Computed values

C14H14N2O4 in P-1 by r2SCAN+rVV10 -> electron effective mass for density of states calculations 5.8 mₑ, CB effective density of states at 300 K 3.5e+20 per cm³, energy distance from the lowest conduction band to the next 0.94 eV, effective mass (holes) 18 mₑ, m*_DOS,h 15 mₑ, effective density of states at the valence band edge at 300 K 1.5e+21 per cm³
CaTi(BO3)2 in R-3 by a hybrid's calculation of manganese's light (HSE06 ΔSCF on r2SCAN+U's structure, scaled to measurement) -> Mn²⁺ emission energy 2.298 eV
hexagonal TaVGaC in P-6m2 by DFT-r2SCAN -> 4p orbital population per Ga atom (occupied states) 2.2, occupied Ga 4p band center relative to the Fermi level -3.44 eV, 2p orbital population per C atom (occupied states) 3.3, occupied C 2p band center relative to the Fermi level -4.91 eV
rock-salt HoTe in Fm-3m by r2SCAN+rVV10 -> elastic constant C11 189 GPa, elastic constant C12 16.1 GPa, elastic constant C44 8.2 GPa
trigonal Tl2ScInS4 in P-3m1 by r2SCAN+rVV10 -> mass density 6.22 g/cm³, E_hull (compound itself excluded from the hull) 2 meV per atom, atomization energy per atom 4.14 eV per atom
hexagonal GaTe in P63/mmc, +3.6% shear strain between [11-20] and [1-100] by HSE06+D3(BJ) -> calculated VBM–CBM gap 0.45 eV [experiment: GaTe (P63/mmc): smallest direct gap = 1.45 eV (film, optical transmission)]
trigonal MgSb4Te7 in P-3m1, hole carriers by r2SCAN+SOC (remark: The undoped crystal's own electrons and holes change the coefficient by 10 μV/K or more up to 10¹⁸ per cm³ at 300 K, up to 10¹⁹ at 600 K and up to 10²⁰ at 900 K, and the second set's often at heavier doping and lower temperature too. Those values, of which some even have their sign reversed, hang on the gap, and on giving electrons and holes the same relaxation time. r2SCAN can close a real gap. HSE06 gives these bands a gap of 0.12 eV) -> thermopower S with 1e+20 carriers/cm³ at 600 K 128 μV/K
monoclinic AgNb2Te4 in Pm by r2SCAN+rVV10 -> plasma frequency 1.88 eV, root-mean-square Fermi velocity 2.86 ×10⁵ m/s, interconnect figure of merit ρλ 42.0 ×10⁻¹⁶ Ω m², smallest principal plasma frequency 1.20 eV, maximum plasma frequency 2.54 eV, resistivity scaling figure of merit ρλ for the best axis 24.9 ×10⁻¹⁶ Ω m²
tetragonal V2Ru3In in P4/mmm, 99Ru Mössbauer spectroscopy by DFT-r2SCAN -> average isomer shift relative to Ru metal -0.13 mm/s
hexagonal LaBr3 by r2SCAN+rVV10 -> average volume per atom 31.0 Å3/atom [experiment: volume = 30.98 Å³/atom (diffraction)]
triclinic VSb3(PO4)6 in P1 by r2SCAN+U -> electron effective mass for density of states calculations 0.74 mₑ, CB effective density of states at 300 K 1.6e+19 per cm³, separation between the lowest conduction band and the next one of the same spin 0.26 eV, exchange splitting between the conduction band minima of the two spin channels 0.00 eV, m*_DOS,h 16 mₑ, effective density of states at the valence band edge at 300 K 1.5e+21 per cm³
hexagonal MgZrAs2 in P6_3mc by DFT-r2SCAN -> formation energy -1.00 eV per atom
Ti2Mn4Ga3 in C2/m by DFT-r2SCAN -> resistivity × MFP, worst axis 155 ×10⁻¹⁶ Ω m²
RbCa2Cl5 in Immm, at 6 GPa by DFT-PBEsol -> low-frequency dielectric constant 6.5
orthorhombic Sr2CaGa2Ge2 in Immm by DFT-r2SCAN -> elastic constant C44 19.7 GPa, elastic constant C55 32.3 GPa, elastic constant C66 37.2 GPa
triclinic C15H18N2 in P-1 by r2SCAN+SOC -> spin splitting ΔE_VB 0.00 meV, spin-splitting parameter α of the valence band 0.00 eV Å, spin-orbit-induced spin splitting in the conduction band 0.00 meV, spin-splitting strength α in the conduction band 0.00 eV Å
hexagonal WTe2 in P-6m2, -1% biaxial strain parallel to (0001) by r2SCAN+rVV10 -> average volume per atom 26.0 Å3/atom
monoclinic Pd6CuZn3 in P2_1/m by DFT-r2SCAN -> minimum palladium–zinc bond distance d_min 2.50 angstrom, minimum palladium–copper bond distance d_min 2.58 angstrom, nearest-neighbour Pd–Pd distance 2.68 angstrom
rutile SnO2, Zn_Sn–In_Sn complex by DFT-HSE06 (remark: the host may rearrange around In_Sn–Zn_Sn(0); the host may rearrange around Zn_Sn(+2)) -> complex binding energy (energy released on pairing) for E_F at the VBM 0.58 eV
pyrochlore Lu2Ti2O7 in Fd-3m, at 3 GPa by DFT-r2SCAN (remark: without LO-TO splitting) -> highest phonon wavenumber at q = 0 (without LO–TO splitting) 816 cm-1
D8₈ Mn5Si3, Si 2p XPS peak, reference: silicon, in space group 227 by DFT-r2SCAN -> XPS binding energy referenced to E_F 98.95 eV, core-level binding energy shift 0.16 eV, initial-state CLS 0.38 eV, final-state part of the XPS binding energy shift -0.22 eV
trigonal LaIn2Ge2 in P-3m1 by DFT-r2SCAN -> average volume per atom 26.1 Å3/atom
C12H8CdN8S2 in P-1 by r2SCAN+rVV10 shifted to the HSE06 gap -> long-wavelength refractive index 1.87, ε_∞ 3.49, index of refraction at 589 nm 1.92, birefringence in the long-wavelength limit 0.532, Δn(589 nm) 0.591, Abbe number (ν_d) 23
FeTaTe3 in P21/m, (20-1) surface, ending in Te over Ta, Te and Fe by r2SCAN+rVV10 -> half the trace of the surface stress tensor (tensile positive) 0.3 N/m
orthorhombic AgInGaSn in Pmm2 by DFT-r2SCAN -> ε′(633 nm) -35, imaginary part of the relative permittivity at 633 nm 23
SrAg2Sn3 in P6/mmm by DFT-r2SCAN -> bulk modulus B 54 GPa
Sr2LaSbO6 in R-3, at 300 K by DFT-r2SCAN -> κ_lat 1.4 W/mK, lattice thermal conductivity κ_l in the absence of isotopic disorder 1.4 W/mK, κ_ph with boundary scattering for 100 nm grains 1.3 W/mK, lattice contribution to the thermal diffusivity 0.64 mm²/s, isochoric heat capacity per unit volume 2.24 MJ/(m³ K), heat-capacity-weighted anharmonic linewidth-to-frequency ratio in percent 7.4
tetragonal CH5B9Br5Cs (001) surface in P4/nmm, terminated by H over C, 4 H, 4 B and 4 B, from the bulk band edges by r2SCAN+rVV10 -> valence band maximum below the vacuum level 6.18 eV
V5W2Al in I4/mmm by DFT-r2SCAN (remark: metallic, and in good metals electrons carry most of the heat) -> ratio of bulk to shear moduli (K/G) 2.36, longitudinal sound velocity 5.97 km s⁻¹, shear wave velocity 3.11 km s⁻¹, Debye velocity 3.48 km s⁻¹, Θ_D 429 K, minimum lattice contribution to the thermal conductivity 1.2 W/mK
Cmcm BaPd(010) on Pm-3m YPt3(100) by r2SCAN+rVV10 -> work of interfacial separation 2.53 J/m2, d_min (film–substrate) 2.75 angstrom, contact potential V_c -2.99 eV
trigonal Bi3Te2Se in P-3m1 by r2SCAN+rVV10 -> Bader volume averaged over Bi sites 29.5 Å3, Bader volume averaged over Te sites 39.3 Å3, Bader volume averaged over Se sites 32.2 Å3
orthorhombic AgAlTe2 in Pmn2_1, +0.8% biaxial strain parallel to (100) by SCAN+rVV10 (remark: doubtful: the gap is so narrow that the bands may be crossed or inverted) -> calculated VBM–CBM gap 0.12 eV [experiment: unstrained AgAlTe2 (chalcopyrite, I-42d): band gap = 2.2 eV]